1. TaK2I2Br4 [P-1, no. 2]: r²SCAN+rVV10 energy above hull (E_hull) 24 meV/atom, cohesive energy Ec 3.43 eV per atom, theoretical density 4.51 g/cm^3, ΔEf with SOC -1.312 eV per atom
2. Hf3OsCu2 [P-3m1], (20-21) surface: GGA-PBEsol surface energy γ 2.21 J m⁻²
3. demicheleite-(I) (BiSI), evaluated at temperature T = 300 K: r²SCAN+rVV10 lattice thermal conductivity 1.2 W/(m K), lattice thermal conductivity without isotope scattering 1.2 W/(m K), lattice thermal conductivity at a crystallite size of 100 nm 1.0 W/(m K), phonon thermal diffusivity 0.97 mm²/s, isochoric heat capacity per unit volume 1.28 MJ/(m³ K), anharmonic phonon linewidth as a percentage of phonon frequency (weighted by heat capacity) 2.0
4. Ca2ZrPt3Ge4 [P-4m2], neutral Pt vacancy (8-fold site), 30-atom cell, from the pure elements: HSE06 hybrid DFT (remark: doubtful: it includes the strain energy of another functional's geometry) E_form 3.04 eV
5. hexagonal GaP: HSE06 hybrid DFT elastic tensor component C44 47.09 GPa, Hill-averaged Poisson ratio 0.236, theoretical Vickers hardness (Hv, empirical model) 8.620 GPa, longitudinal sound speed in the polycrystalline material 6.334 km/s, vt (polycrystal) 3.725 km/s, Debye temperature from elastic constants 450.4 K [measured: GaP (F-43m): Poisson's ratio 0.31 (single crystal), longitudinal speed of sound 6.33 km/s, transverse speed of sound 3.75 km/s; GaP (sphalerite, F-43m): Debye temperature 446 K; GaP (zincblende, F-43m): hardness 940 kgf/mm²]
6. Ga4NiEr [Cmcm, no. 63]: r2SCAN meta-GGA bulk resistivity at room temperature 21.0 micro-ohm cm
7. α-AlCuCl4, mobile holes (h⁺): HSE06 with spin–orbit coupling (remark: The holes are so heavy that they may hop rather than move in bands, which the calculation assumes) absolute Seebeck coefficient S(T = 600 K) at doping level N = 1e+18 cm⁻³ 787 uV/K, absolute Seebeck coefficient S(T = 600 K) at doping level N = 1e+19 cm⁻³ 589 uV/K, absolute Seebeck coefficient S(T = 600 K) at doping level N = 1e+20 cm⁻³ 392 uV/K, absolute Seebeck coefficient S(T = 600 K) at doping level N = 1e+21 cm⁻³ 204 uV/K
8. amorphous Ta0.59Y0.22La0.19O2.09: r²SCAN+rVV10 (remark: a learned potential made the glass) mass per unit volume 7.18 g/cm^3
9. tetragonal TaRu(101)/wolframite-type ZnWO4(010) interface: r²SCAN+rVV10 (remark: this method failed a lab check: work of separation) ideal work of separation (W_sep) 1.51 J m⁻²
10. GaAl3O6 [P-1], at 600 K: r2SCAN meta-GGA median phonon mean free path for heat conduction 34 nm, median vg of heat-carrying phonons 4.7 km/s, median lifetime of heat-carrying phonons 6.3 ps
11. FePd3Pt2 [Cmmm]: r2SCAN meta-GGA real dielectric function ε1(633 nm) -16, Im(ε) at 633 nm 27
12. AlGaRh4Mn2 [P4/mmm, no. 123]: r2SCAN meta-GGA EFG Vzz (Rh) 0.52 ×10²¹ V/m², (Vxx − Vyy)/Vzz at the Rh site 0.57, EFG Vzz (Ga) 0.40 ×10²¹ V/m², (Vxx − Vyy)/Vzz at the Ga site 0.18, Ga quadrupolar coupling constant CQ (absolute value) 1.66 MHz, highest Ga NQR frequency 0.835 MHz
13. IrUSi3 [I4mm, no. 107]: r2SCAN meta-GGA average partial charge on uranium by Bader partitioning 1.61 e, average partial charge on iridium by Bader partitioning -2.50 e, average partial charge on silicon by Bader partitioning 0.30 e
14. PbSeO4 [P21/c, no. 14]: r2SCAN meta-GGA hole eff. mass (13° from c) 1.4 m₀, m*h,b 4.8 m₀, effective hole mass along a direction tilted 13° from the normal to the b–c plane 11 m₀
15. HfGeN2O [Cc, no. 9], (001) biaxial strain, ε = -1%: GW (G0W0@r²SCAN) calculated minimum direct band gap 4.927 eV
16. Al2Ga3PAs4 (010) [Cm, no. 8], 6.0 Å thick film: HSE06 hybrid DFT E_vac − E_VBM 5.69 eV
17. Ag3NaO2 (110) [Ibam, no. 72], terminated by O over Na2Ag2 and, on the other side, terminated by O over 4 Ag: r2SCAN meta-GGA mean specific surface energy 0.61 J m⁻², mean direction-averaged surface stress (tensile positive) 0.2 N/m
18. WAl6Ca4O16 [I-43m, no. 217]: BEEF-vdW lattice parameter along the a axis 9.470 angstrom [measured: a = 9.29 Å (diffraction)]
19. Zn4SeS3 [P-43m, no. 215], electron transport: r²SCAN with spin–orbit coupling max. power factor/τ (T = 300 K) 1.7 ×10¹⁰ W/(m K² s), max. power factor/τ (T = 600 K) 4.7 ×10¹⁰ W/(m K² s), max. power factor/τ (T = 900 K) 8.4 ×10¹⁰ W/(m K² s)
20. La3Co [P63/mcm]: r2SCAN meta-GGA product of resistivity and electron mean free path along the least favourable axis 28.0 ×10⁻¹⁶ Ω m²
21. Al2AgIr2CoTi2 [P-4m2, no. 115]: r2SCAN meta-GGA stiffness matrix element C11 322 GPa, stiffness matrix element C12 97.8 GPa, stiffness matrix element C13 166 GPa, stiffness matrix element C33 250 GPa, stiffness matrix element C44 115 GPa, stiffness matrix element C66 49.7 GPa
22. Zn3MgSe4 [I-42m, no. 121], zinc on the selenium site: r²SCAN with HSE06 band edges emission FWHM at 300 K for hole capture in charge state +1 0.43 eV
23. amorphous SiZrOxNy (Si:Zr = 86:14, O:N = 93:7): r2SCAN meta-GGA (remark: a learned potential made the glass) static relative permittivity 5.31
24. bct In(101)/tetragonal AlInP2(100) [zincblende (110)] interface: r²SCAN+rVV10 (remark: this method failed a lab check: work of separation) ideal work of separation (W_sep) 0.90 J m⁻²